Simulation summary

We ran Boltzmann equation in r²SCAN+rVV10 on Cd4TeSeS2 in I-4, #82 (temperature: 300) and found that its average κ_lat (r2SCAN+vdW, 300 K) is 4.07 W/(m K), its minimum over directions of the lattice thermal conductivity κl at 300 K from r2SCAN Boltzmann transport is 3.97 W/(m K), its max/min LTC anisotropy at 300 K (DFT-r2SCAN + BTE) is 1.04, its average phonon broadening relative to mode frequency at 300 K from the BTE with the r2SCAN functional is 2.11 % and its r2SCAN BTE coherent share of κ_lat at 300 K is 2.14 %.
When PtYAsO in P4/nmm, #129 is calculated with DFT (r2SCAN), the R(450 nm) is 35 %, the R(550 nm) is 19 %, the R(633 nm) is 15 % and the R(650 nm) is 16 %.
We ran DFT (r2SCAN) on Sr6Ag5Au in Cmmm and found that its absorption cross section per unit volume of a small sphere in water from 400 to 700 nm is 32 μm²/μm³ and its absorption cross section per unit volume of a small sphere in water from 700 to 1350 nm is 15 μm²/μm³.
When Al3PdRhNiZr3 in P-6, #174 is calculated with DFT (r2SCAN), the absolute value of the nuclear quadrupole coupling constant of nickel is 13.4 MHz, the highest zero-field quadrupole resonance frequency of the Ni nuclei is 6.69 MHz, the electric field gradient Vzz at Rh is 19.2 ×10²¹ V/m², the Rh-site field-gradient asymmetry parameter is 0.00, the electric field gradient Vzz at Pd is 16.3 ×10²¹ V/m² and the Pd-site field-gradient asymmetry parameter is 0.00.
We ran hybrid DFT (HSE06) on Hg2SrLiF8 in P-1, #2 and found that its max. abs. magnetic moment per Hg atom (within atomic spheres) is 0.16 Bohr magnetons and its max. abs. magnetic moment per F atom (within atomic spheres) is 0.14 Bohr magnetons.
When Zn2V in P6/mmm, #191 (j: 0.32, double counting: fixed, bands: pbesol, kelvin: 600) is calculated with PBEsol+DMFT at 600 K with J = 0.32 eV and a fixed double counting, paramagnetic, the energy gap from paramagnetic DMFT is 0.0 eV, the DMFT mass enhancement 1/Z is 1.47, the Sommerfeld coefficient γ per formula unit from DMFT is 9.3 mJ/(mol K²), the largest screened local moment along one axis from paramagnetic DMFT is 0.58 Bohr magnetons and the maximum instantaneous local moment along a single axis (DMFT) is 1.89 Bohr magnetons.
We ran rVV10 on Ga2Ca2S5 in P-3m1, #164 and found that its bulk modulus is 42 GPa.
When AuCu2Pt in Fm-3m, #225 is calculated with DFT (r2SCAN), the average Bader charge of Pt is -0.48 e, the average Bader charge of Cu is 0.39 e and the average Bader charge of Au is -0.30 e.
When InCsBr3 in P-1, #2 is calculated with r²SCAN+rVV10, the electric field gradient Vzz at Cs is 3.98 ×10²¹ V/m², the Cs-site field-gradient asymmetry parameter is 0.75, the absolute value of the nuclear quadrupole coupling constant of cesium is 0.330 MHz, the highest zero-field quadrupole resonance frequency of the Cs nuclei is 0.066 MHz, the electric field gradient Vzz at In is -14.1 ×10²¹ V/m² and the In-site field-gradient asymmetry parameter is 0.55.
We ran HISS on ZnRuZr2(110) surface in P4/mmm, #123 (d_slab = 4.6 Å) and found that its computed E_gap is 0.00 eV.
We ran WC on AuSn in Cmmm and found that its mean atomic volume is 21.3 Å3/atom. In experiments on AuSn (P63/mmc), the volume is 22.35 Å³/atom (diffraction).
We ran r²SCAN+rVV10 shifted to the HSE06 gap on C11H11NO3S in P-1, #2 and found that its direct absorption edge (α = 1 μm⁻¹) is 4.51 eV, its computed onset energy in excess of the band gap Eg is 0.02 eV, its direct absorption edge (α = 10 μm⁻¹) is 4.53 eV, its absorption coefficient at 589 nm from direct transitions is 0.00 per μm and its ideal solar conversion efficiency of a 0.5 micron thick PV cell without phonon-assisted absorption is 0.0 %.
We ran r²SCAN+rVV10 on C16H16CuO4 in P-1, #2 and found that its ΔEf is -0.22 eV per atom.
We ran DFT (r2SCAN) on the O interstitial in Ga3Co7 in C2/m, #12 and found that its volume change on inserting one O atom is 11.3 Å³ and its change in total magnetic moment of the cell on adding one O atom is 1.56 Bohr magnetons.
When SbTeSe(20-1) surface in C2/m, #12 (top layer SbTeSe, then SbTeSe) is calculated with r²SCAN+rVV10, the mean of the two principal surface stresses (tension positive) is -0.2 N/m.
When La2PbF8 in C2/m, #12 is calculated with r²SCAN shifted to the HSE06 gap+SOC, the direct absorption edge (α = 1 μm⁻¹) is 6.41 eV, the computed onset energy in excess of the band gap Eg is 0.00 eV, the direct absorption edge (α = 10 μm⁻¹) is 6.41 eV, the absorption coefficient at 589 nm from direct transitions is 0.00 per μm and the ideal solar conversion efficiency of a 0.5 micron thick PV cell without phonon-assisted absorption is 0.0 %.
We ran DFT (r2SCAN) on Ir6W5V in Immm, #71 and found that its NN W–Ir separation is 2.72 Å and its NN V–Ir separation is 2.74 Å.
We ran DFT (r2SCAN) on W2La2O9(010) surface in P-1, #2 (top layer W, then 2 O) and found that its mean of the two principal surface stresses (tension positive) is 0.7 N/m.
When CoTiGe in P-62m, #189 (-2.4% strain applied along the [11-20] axis) is calculated with DFT (PBEsol), the mean atomic volume is 13.1 Å3/atom.
When CrPdTeO6 in P42nm, #102 is calculated with DFT (r2SCAN), the 4d orbital population per Pd atom (occupied states) is 8.1, the centroid of the occupied Pd 4d PDOS (EF = 0) is -3.91 eV, the 3d orbital population per Cr atom (occupied states) is 4.0, the centroid of the occupied Cr 3d PDOS (EF = 0) is -2.81 eV, the 5s orbital population per Te atom (occupied states) is 0.8 and the centroid of the occupied Te 5s PDOS (EF = 0) is -11.43 eV.
When V2SnBaO8 in P-3, #147 is calculated with DFT (r2SCAN), the vibrational free energy F_vib at T = 50 K is 70 meV per atom, the vibrational free energy F_vib at T = 100 K is 68 meV per atom, the vibrational free energy F_vib at T = 200 K is 56 meV per atom, the vibrational free energy F_vib at T = 298 K is 36 meV per atom, the vibrational free energy F_vib at T = 600 K is -58 meV per atom and the vibrational free energy F_vib at T = 1000 K is -238 meV per atom.
We ran r²SCAN+rVV10 on the MoSi2(001) [I4/mmm]/La2O2Te(101) [I4/mmm] interface, coincidence cell 2 (remark: this method failed a lab check: work of separation) and found that its work of separation is 0.728 J/m².
We ran r²SCAN+rVV10 on K5Rb2O2Br3 in I4/mmm, #139 and found that its 4p orbital population per Br atom (occupied states) is 5.7 and its occupied Br 4p band centre relative to the VBM is -4.05 eV.
We ran PET-MAD, harmonic, on a structure that the potential relaxed and DFT didn't on Cu5Se3 in P42/mnm, #136 and found that its lowest Γ-point optical phonon frequency from a machine-learned potential (negative if imaginary) is 43 cm⁻¹, its highest zone-centre mode wavenumber from an ML force field neglecting LO/TO splitting is 215 cm⁻¹, its minimum phonon frequency over cell-doubling q-points with a machine-learned interatomic potential (negative values denote imaginary frequencies) is 23 cm⁻¹, its frequency of the most unstable phonon mode with a machine-learned interatomic potential (negative, or 0 if all modes are stable) is 0 cm⁻¹, its maximum phonon frequency (machine-learning potential) is 217 cm⁻¹ and its mean phonon frequency ⟨ω⟩ (MLIP) is 131 cm⁻¹.